First-principles data

Within DFT (r2SCAN), Ni₄Ag₂Si₇ (C2/m) is found to have a shortest Ni–Si distance of 2.26 Å and a shortest Ag–Si distance of 2.57 Å.
Within r2SCANh, SrAsH (R3m) is found to have a calculated band gap of 1.47 eV.
Within DFT (LDA), a neutral Ga vacancy defect in ordered Sc₀.₇₅Ga₀.₂₅N (C2/m) (32-atom supercell, referenced to the pure elements) (remark: doubtful: it includes the strain energy of another functional's geometry) is found to have an energy of formation of 5.69 eV.
Within DFT (r2SCAN), tripotassium hydrogen diselenate (K₃HSe₂O₈) (C2/c) is found to have an electron effective mass me* along the b direction of 0.58 m₀, an electron effective mass at 8° from the c axis of 0.60 m₀ and a CB effective mass me* at 8° from the a* direction of 0.68 m₀.
Within DFT (r2SCAN), a neutral Fe vacancy defect in ε-iron monosilicide (P2₁3) (Fe-rich conditions) is found to have an energy of formation of 1.07 eV.
Within DFT (r2SCAN), Pt2Ni3TiAl6 (Amm2) (remark: doubtful: the average over energy may be far from the value at the Fermi level itself, and can even change the other way) is found to have a density of states within about 0.4 eV of the Fermi energy of 0.438 states/eV per atom.
Experiment gives Nd3NbO7 (Cmcm) a volume of 14.20 Å³/atom (diffraction). Within DFT (r2SCAN), Nd₃NbO₇ (Pnma) is found to have a cell volume per atom of 14.5 Å³ per atom.
Within r2SCAN with HSE06 band edges, Si on Al's site in FeAl3 (P42/mnm) (site 8j at 0.34 0.34 0.26, in the growth that favours it most) (remark: further charges may be stable) is found to have an E_f(q = +1, EF = E_VBM) of -0.30 eV and an E_f(q = 0, EF = E_VBM) of 0.35 eV.
Within r2SCAN+U, ZnMnTi₂O₆ (R3) is found to have a 1D u_rms(Zn) at 298 K of 0.083 Å, a 1D u_rms(Mn) at 298 K of 0.076 Å, a 1D u_rms(Ti) at 298 K of 0.066 Å and a 1D u_rms(O) at 298 K of 0.076 Å.
Within DFT (LDA), layered perovskite lanthanum dititanate (P2₁) is found to have an enthalpy of formation of -3.70 eV atom⁻¹.
Within HSE06 + SOC, electrons in YAg₃Se₃ (R3̄) is found to have a Seebeck coefficient at 600 K and a carrier concentration of 1e+18 cm⁻³ of -364 uV/K, a Seebeck coefficient at 600 K and a carrier concentration of 1e+19 cm⁻³ of -180 uV/K and a Seebeck coefficient at 600 K and a carrier concentration of 1e+20 cm⁻³ of -59 uV/K.
Rb₂AsO₃F (Pnma) was studied in DFT (r2SCAN), where its electron occupation of the 2p subshell per oxygen atom equals 5.0, its centre of gravity of the occupied O 2p states with respect to the top of the valence band equals -1.40 eV, its electron occupation of the 2p subshell per fluorine atom equals 5.6 and its centre of gravity of the occupied F 2p states with respect to the top of the valence band equals -4.20 eV.
Ho-123 (Ba₂HoCu₃O₇) was studied in DFT (r2SCAN), where its mean Bader atomic volume of barium equals 21.7 Å³, its mean Bader atomic volume of holmium equals 12.4 Å³, its mean Bader atomic volume of copper equals 10.3 Å³ and its mean Bader atomic volume of oxygen equals 12.0 Å³.
a-Al₀.₉₅Ta₀.₀₅O₁.₅₅ was studied in r2SCAN+rVV10 (remark: a learned potential made the glass; this method failed its lab check; its conductivities tend to be low), where its Allen–Feldman κ at 600 K equals 1.74 W/(m K).
α-Bi₅O₇I was studied in r2SCAN+D4, where its bulk modulus B equals 28 GPa.
Cu₃(SeO₃)₂I₂ (C2/m) was studied in r2SCAN+rVV10, where its formation energy relative to the convex hull equals 13 meV atom⁻¹, its E_coh equals 3.57 eV atom⁻¹, its ρ_calc equals 4.81 g/cm3 and its ΔEf with SOC equals -0.663 eV atom⁻¹.
FeRhPt (Cmcm) was studied in DFT (r2SCAN), where its real dielectric function ε1(633 nm) equals -11 and its imaginary part of the dielectric function at 633 nm equals 35.
Within r2SCAN+rVV10 shifted to the HSE06 gap, Rb2CrTiS4 (Fddd) is found to have a calculated blueshift of the absorption onset from the bandgap of 0.15 eV, a direct optical absorption onset E_onset at 10 μm⁻¹ of 3.30 eV, a direct absorption coefficient at 589 nm of 7.1 per μm and a η_max of an ideal 0.5 μm thick solar cell (direct transitions only) of 24.3 %.
Sr₈Mg₃FeMo₄O₂₄ (C2/m) was studied in r2SCAN+U, where its electric field gradient Vzz at Fe equals 15.4 ×10²¹ V/m² and its asymmetry parameter of the electric field gradient at Fe equals 0.05.
Within DFT (r2SCAN), CaPtGaSn (Cmc2₁) is found to have a G of 41.6 GPa, a Young's modulus of elasticity of 105 GPa, a Poisson ratio of 0.26, a ρ_calc of 8.46 g/cm3, an inverse volume compressibility of 69.5 GPa and an elastic anisotropy (universal index) of 0.90.
Within DFT (r2SCAN), scandium aluminate (ScAlO₃) (R3̄) is found to have a shortest Al–O distance of 1.89 Å and a shortest Sc–O distance of 2.03 Å.
Sr2ZnWO6 (P21/c) was studied in hybrid DFT (HSE06), where its calculated direct gap Eg^dir equals 4.78 eV and its calculated electronic band gap Eg with SOC included equals 4.50 eV.
Cu₃Mo₂O₉ (P1̄) was studied in DFT (r2SCAN), where its rms displacement u_rms of O along [100] at T = 298 K equals 0.126 Å, its rms displacement of O along the b axis at 298 K equals 0.144 Å and its rms vibrational amplitude of oxygen in the c direction at 298 K equals 0.126 Å.
The (111) surface of Ni3Pd4 (C2/m) was studied in DFT (r2SCAN), where its work function equals 4.65 eV.
InSn₄Te₅ (Immm) was studied in r2SCAN+rVV10, where its free-carrier plasma energy without interband screening equals 2.80 eV, its smallest eigenvalue of the unscreened plasma frequency tensor equals 2.68 eV, its ħω of the lowest plasmon equals 14.58 eV, its −ε1/ε2 at 633 nm equals 0.46, its solar absorptivity of the opaque material equals 35 % and its visible light transmission (VLT) through a 10 nm film equals 13 %.
Within DFT (PBEsol), InAlNAs (R3m) is found to have a calculated band gap of 0.00 eV.
Ca₃Si₉B₃₆C (R3m) was studied in DFT (r2SCAN), where its 1D u_rms(Ca) at 298 K equals 0.074 Å, its 1D u_rms(Si) at 298 K equals 0.058 Å, its 1D u_rms(B) at 298 K equals 0.059 Å and its 1D u_rms(C) at 298 K equals 0.054 Å.
Within r2SCAN + SOC, K₂CuAs (Cmcm) (remark: The undoped crystal's own electrons and holes change the coefficient by 10 μV/K or more up to 10¹⁸ per cm³ at 900 K, and the second set's often at heavier doping and lower temperature too. Those values hang on the gap, and on giving electrons and holes the same relaxation time. r2SCAN usually makes a gap too narrow. HSE06 gives these bands a gap of 1.87 eV) is found to have a Seebeck tensor component Saa at 900 K without doping of -728 uV/K, an undoped thermopower at 900 K with ∇T along b of -488 uV/K and a thermopower S (undoped, c direction, 900 K) of -702 uV/K.
Ni₂HfSb (P6₃/mmc) was studied in DFT (r2SCAN), where its ρ_calc equals 11.17 g/cm3, its energy above the convex hull of competing phases equals 55 meV atom⁻¹, its E_coh equals 5.10 eV atom⁻¹ and its D(EF) equals 0.67 per eV per atom.
Within hybrid DFT (HSE06), a neutral Cu-on-Ag antisite (next to 8 Ag and 4 Cu) in Ag4Cu (I4/mmm) (25-atom cell) is found to have a density of states within about 0.4 eV of the Fermi energy of 0.224 states/eV per atom.
TiPtCuAl (F4̄3m) was studied in DFT (PBEsol) (remark: without LO-TO splitting), where its maximum zone-center phonon frequency (no LO-TO splitting) equals 288 cm-1.
Within r2SCAN+rVV10 with HSE06 band edges, a native Te interstitial in Te₂SeO₇ (Pmn2₁) (Δμ from equilibrium with the host's decomposition products) (remark: further charges may be stable) is found to have an E_f(q = +2, EF = E_VBM) of -1.24 eV and an E_f(q = 0, EF = E_VBM) of 3.39 eV.